{"compound": "YLaS2", "space_group": "P4/mmm, No. 123", "method": "PET-OMAD-S (machine-learned potential)", "mean linear thermal expansion coefficient at 300 K [10⁻⁶/K]": 7.664, "mean Grüneisen parameter at 300 K": 1.286, "heat capacity at constant pressure at 300 K [J/(mol K)]": 93.64, "entropy at 298.15 K [J/(mol K)]": 129.28}
{"compound": "tantalum trialuminide (TaAl3)", "space_group": "P4/mmm, No. 123", "measured": "TaAl3 (I4/mmm): linear thermal expansion coefficient = 11.7 10⁻⁶/K", "method": "PET-OMAD-S (machine-learned potential)", "lowest optical phonon at the zone centre (negative if imaginary) [cm⁻¹]": 76.23, "mean linear thermal expansion coefficient at 300 K [10⁻⁶/K]": 16.57, "mean Grüneisen parameter at 300 K": 2.301, "heat capacity at constant pressure at 300 K [J/(mol K)]": 93.76, "entropy at 298.15 K [J/(mol K)]": 110.28}
{"compound": "rock-salt NaBr", "space_group": "Fm-3m", "measured": "linear thermal expansion coefficient = 41.8 10⁻⁶/K (300 K), Grüneisen parameter = 1.55 (expansion), heat capacity = 51.4 J/(mol K) (298 K), standard entropy = 86.82 J/(mol K) (B1, 298 K)", "method": "DFT-PBEsol", "mean linear thermal expansion coefficient at 300 K [10⁻⁶/K]": 39.72, "mean Grüneisen parameter at 300 K": 1.660, "heat capacity at constant pressure at 300 K [J/(mol K)]": 51.46, "entropy at 298.15 K [J/(mol K)]": 86.26}
{"compound": "Cu10Li4Na3", "space_group": "P4/mmm, No. 123", "system": "element: Na", "method": "a learned potential, harmonic, at constant volume, on a structure that the potential relaxed and DFT didn't", "harmonic heat capacity at 298 K by a learned potential [J/(mol K)]": 394}
{"compound": "Rh3Zr5N", "space_group": "P63/mcm, No. 193", "method": "a learned potential, quasi-harmonic to first order, at constant pressure, on a structure that the potential relaxed and DFT didn't", "heat capacity at constant pressure at 300 K by a learned potential [J/(mol K)]": 211.5}
{"compound": "PtCdF6", "space_group": "R-3, No. 148", "method": "DFT-PBEsol", "lowest optical phonon at the zone centre (negative if imaginary) [cm⁻¹]": 112.9, "mean linear thermal expansion coefficient at 300 K [10⁻⁶/K]": 16.00, "mean Grüneisen parameter at 300 K": 0.530, "heat capacity at constant pressure at 300 K [J/(mol K)]": 167.44, "entropy at 298.15 K [J/(mol K)]": 215.12}
{"compound": "Ga3P2As", "space_group": "I-4m2, No. 119", "method": "DFT-PBEsol", "lowest optical phonon at the zone centre (negative if imaginary) [cm⁻¹]": 79.17, "mean linear thermal expansion coefficient at 300 K [10⁻⁶/K]": 5.430, "mean Grüneisen parameter at 300 K": 0.728, "heat capacity at constant pressure at 300 K [J/(mol K)]": 134.46, "entropy at 298.15 K [J/(mol K)]": 171.12}
{"compound": "Al2BP3", "space_group": "P3m1, No. 156", "method": "PET-OMAD-S (machine-learned potential)", "entropy at 298.15 K [J/(mol K)]": 113.22}
{"compound": "TlSe-type thallium indium ditelluride (TlInTe2)", "system": "element: Tl", "method": "PBEsol, harmonic, at constant volume", "harmonic heat capacity at 298 K by PBEsol [J/(mol K)]": 98.0}
{"compound": "Ga4P3N", "space_group": "P-43m, No. 215", "method": "PET-OMAD-S (machine-learned potential)", "mean linear thermal expansion coefficient at 300 K [10⁻⁶/K]": 4.836, "mean Grüneisen parameter at 300 K": 0.689, "heat capacity at constant pressure at 300 K [J/(mol K)]": 170.40, "entropy at 298.15 K [J/(mol K)]": 196.80}
{"compound": "AlInSb2", "space_group": "P3m1, No. 156", "method": "PET-OMAD-S (machine-learned potential)", "lowest optical phonon at the zone centre (negative if imaginary) [cm⁻¹]": 39.67, "mean linear thermal expansion coefficient at 300 K [10⁻⁶/K]": 2.063, "thermal expansion coefficient across the c axis at 300 K [10⁻⁶/K]": 3.819, "thermal expansion coefficient along the c axis at 300 K [10⁻⁶/K]": -1.451, "mean Grüneisen parameter at 300 K": 0.231, "heat capacity at constant pressure at 300 K [J/(mol K)]": 94.28}
{"compound": "rocksalt indium phosphide (InP)", "space_group": "Fm-3m, No. 225", "measured": "InP (F-43m): Grüneisen parameter = 0.6 (high-temperature value, thermal expansion), standard entropy = 59.8 J/(mol K) (298.15 K, evaluated compilation); InP (cubic, F-43m): linear thermal expansion coefficient = 4.75 10⁻⁶/K (single crystal, 300 K), heat capacity = 45.4 J/(mol K) (300 K)", "method": "DFT-PBEsol", "mean linear thermal expansion coefficient at 300 K [10⁻⁶/K]": 16.18, "mean Grüneisen parameter at 300 K": 2.101, "heat capacity at constant pressure at 300 K [J/(mol K)]": 49.70, "entropy at 298.15 K [J/(mol K)]": 74.22}
{"compound": "elpasolite dipotassium sodium hexafluoroaluminate (K2NaAlF6)", "method": "PBEsol, quasi-harmonic to first order, at constant pressure, with the electrons' part, if any", "heat capacity at constant pressure at 300 K by PBEsol [J/(mol K)]": 225}
{"compound": "B1 indium nitride (InN)", "measured": "InN (P63mc): heat capacity = 41.7 J/(mol K) (298 K); InN (hexagonal, P63mc): standard entropy = 43.5 J/(mol K) (298 K); InN (wurtzite, P63mc): linear thermal expansion coefficient = 3.8 10⁻⁶/K (298 K)", "method": "DFT-PBEsol", "mean linear thermal expansion coefficient at 300 K [10⁻⁶/K]": 11.71, "mean Grüneisen parameter at 300 K": 2.241, "heat capacity at constant pressure at 300 K [J/(mol K)]": 43.54, "entropy at 298.15 K [J/(mol K)]": 48.54}
{"compound": "BeB2C2", "space_group": "Pbcm", "method": "a learned potential, quasi-harmonic to first order, at constant pressure, on a structure that the potential relaxed and DFT didn't", "heat capacity at constant pressure at 300 K by a learned potential [J/(mol K)]": 56.5}
{"compound": "half-Heusler FeTaSb", "system": "element: Sb", "method": "r²SCAN, harmonic", "ratio of the lowest phonon gap's upper edge to its lower (1 if there is no gap) by r2SCAN": 1.14, "zero-point energy by r2SCAN [meV per atom]": 36.3, "vibrational entropy at 298 K by r2SCAN [J/(mol K)]": 88.8, "mean frequency of Sb's vibrations by r2SCAN [cm⁻¹]": 174, "mean force constant of Sb by r2SCAN [N/m]": 237, "root-mean-square displacement of Sb along one axis at 0 K by r2SCAN [Å]": 0.0302}
{"compound": "rocksalt rubidium chloride (RbCl)", "measured": "linear thermal expansion coefficient = 36.1 10⁻⁶/K (300 K), Grüneisen parameter = 1.53 (298.15 K, thermodynamic), heat capacity = 12.3 cal/(mol K) (298 K), standard entropy = 95.9 J/(mol K) (298.15 K, evaluated compilation)", "method": "DFT-PBE", "mean linear thermal expansion coefficient at 300 K [10⁻⁶/K]": 41.91, "mean Grüneisen parameter at 300 K": 1.645, "heat capacity at constant pressure at 300 K [J/(mol K)]": 52.16, "entropy at 298.15 K [J/(mol K)]": 98.36}
{"compound": "LiBH4", "space_group": "P213", "measured": "LiBH4 (Pnma): heat capacity = 82.6 J/(mol K) (298 K)", "method": "a learned potential, harmonic, at constant volume, on a structure that the potential relaxed and DFT didn't", "harmonic heat capacity at 298 K by a learned potential [J/(mol K)]": 69.6}
{"compound": "Mo2NbFeSe8", "space_group": "Pmm2, No. 25", "method": "PBEsol+DMFT at 600 K with a fixed double counting", "magnetic ions' share of the states at the poorer edge of the gap by DMFT, taken as 0 if there is no gap or a wide band sets it [%]": 0.0, "electronic heat capacity coefficient by DMFT [mJ/(mol K²)]": 8.4}
{"compound": "LuNi2Al", "space_group": "Fm-3m", "method": "PBEsol, quasi-harmonic to first order, at constant pressure", "heat capacity at constant pressure at 300 K by PBEsol [J/(mol K)]": 98.4}
{"compound": "ZnTe", "space_group": "F-43m", "measured": "linear thermal expansion coefficient = 8 10⁻⁶/K (zincblende), Grüneisen parameter = 0.07 (zincblende, low-temperature limit, from thermal expansion), heat capacity = 51 J/(mol K) (sphalerite, 298 K), standard entropy = 78.2 J/(mol K) (298 K)", "method": "DFT-PBEsol", "mean linear thermal expansion coefficient at 300 K [10⁻⁶/K]": 7.788, "mean Grüneisen parameter at 300 K": 0.847, "heat capacity at constant pressure at 300 K [J/(mol K)]": 48.30, "entropy at 298.15 K [J/(mol K)]": 81.46}
{"compound": "CsCl-type RuZr", "method": "PET-OMAD-S (machine-learned potential)", "mean linear thermal expansion coefficient at 300 K [10⁻⁶/K]": 6.855, "mean Grüneisen parameter at 300 K": 1.631, "heat capacity at constant pressure at 300 K [J/(mol K)]": 47.48, "entropy at 298.15 K [J/(mol K)]": 63.00}
{"compound": "CdMgTe2", "space_group": "R3m", "method": "PET-OMAD-S (machine-learned potential)", "lowest optical phonon at the zone centre (negative if imaginary) [cm⁻¹]": 27.28, "mean linear thermal expansion coefficient at 300 K [10⁻⁶/K]": 8.712, "mean Grüneisen parameter at 300 K": 0.843, "heat capacity at constant pressure at 300 K [J/(mol K)]": 96.40, "entropy at 298.15 K [J/(mol K)]": 173.64}
{"compound": "Ga4SbP3", "space_group": "P-43m", "method": "PET-OMAD-S (machine-learned potential)", "mean linear thermal expansion coefficient at 300 K [10⁻⁶/K]": 5.832, "mean Grüneisen parameter at 300 K": 0.716, "heat capacity at constant pressure at 300 K [J/(mol K)]": 180.88, "entropy at 298.15 K [J/(mol K)]": 239.04}